Computed values

With PET-OMat-S (machine-learned potential), we obtain for a neutral Ge vacancy (site 3 of 3) in La2Rh3ZnGe4 in P-4m2 (30-atom cell, from the pure elements) a ΔE_f of 1.59 eV.
Calculations on SrCaTe2 in R-3m with r²SCAN+rVV10 yield an absolute value of the nuclear quadrupole coupling constant of calcium of 0.153 MHz, a highest-frequency Ca NQR line of 0.033 MHz, a V_zz(Te) of -0.128 ×10²¹ V/m² and an EFG asymmetry parameter η at the Te site of 0.00.
Calculations on R-3 YI3(0001) grown on P-3m1 SrMg2Sb2(0001) with r²SCAN+rVV10 yield an ideal work of separation (W_sep) of 0.235 J m-2, a smallest cross-interface atomic separation of 3.20 Å and an interfacial dipole shift of -0.268 eV.
Calculations on GeTe in Pnma with r²SCAN+SOC (remark: The undoped crystal's own electrons and holes change the coefficient by 10 μV/K or more up to 10¹⁹ per cm³ at 600 K and up to 10²⁰ at 900 K, and the second set's often at heavier doping and lower temperature too. Those values, of which some even have their sign reversed, hang on the gap, and on giving electrons and holes the same relaxation time. r2SCAN usually makes a gap too narrow. HSE06 gives these bands a gap of 0.48 eV) yield a σ_a/τ (undoped, 300 K) of 0.022 ×10¹⁸ per Ω m s, a σ_a/τ (undoped, 600 K) of 0.83 ×10¹⁸ per Ω m s, a σ_a/τ (undoped, 900 K) of 3.6 ×10¹⁸ per Ω m s, a b-axis electrical conductivity per relaxation time σ/τ of the undoped material at 300 K of 0.0083 ×10¹⁸ per Ω m s, a b-axis electrical conductivity per relaxation time σ/τ of the undoped material at 600 K of 0.34 ×10¹⁸ per Ω m s and a b-axis electrical conductivity per relaxation time σ/τ of the undoped material at 900 K of 1.5 ×10¹⁸ per Ω m s.
Calculations on Sc3Au2Zn in P4/mmm with PBEsol yield an E_form of -0.68 eV per atom.
Calculations on CaLa3In2 in Pmma with r²SCAN yield a magnetization of 0.058 T and a spin polarization at the Fermi level of 48 %.
With r²SCAN+rVV10, we obtain for Cs3AuO (cesium auride oxide) in P63/mmc a compression modulus of 14 GPa.
Measurements on NaVSi2O6 (C2/c) find a bulk modulus of 114.7 GPa (single crystal, single-crystal XRD in diamond-anvil cell to 11 GPa). With r²SCAN, we obtain for natalyite (NaVSi2O6) a compression modulus of 125 GPa.
Calculations on a V_Sn center in Hf3SnO8 in P2 with r²SCAN with HSE06 band edges yield a ZPL energy for electron capture by the -3 charge state of 3.47 eV, a reorganisation energy λ for electron capture by a centre of charge -3 of 1.22 eV, an average phonon energy for electron capture in charge state -3 of 51 meV, a Huang–Rhys factor (lower bound) for electron capture in the -3 charge state of 24.0, a classical barrier for nonradiative electron capture in the -3 charge state of 1.04 eV and an emission peak energy for radiative electron capture in charge state -3 of 2.25 eV.
With HSE06, we obtain for Ge vacancy in Zn2GeSiN4 in P21 an ε(−/3−) − E_v of 3.24 eV, an E_c − ε(−/3−) of 0.92 eV, an ε(3−/4−) − E_v of 3.59 eV and an E_c − ε(3−/4−) of 0.57 eV.
With r²SCAN+rVV10, we obtain for Cs2RbPaSe4 in P2/m a one-dimensional r.m.s. amplitude of vibration of cesium atoms at 298 K of 0.227 Å, a one-dimensional r.m.s. amplitude of vibration of rubidium atoms at 298 K of 0.142 Å, a one-dimensional r.m.s. amplitude of vibration of protactinium atoms at 298 K of 0.097 Å and a one-dimensional r.m.s. amplitude of vibration of selenium atoms at 298 K of 0.121 Å.
Calculations on NaVO(AsO4) in P21/c with r²SCAN+U yield a compression modulus of 88 GPa.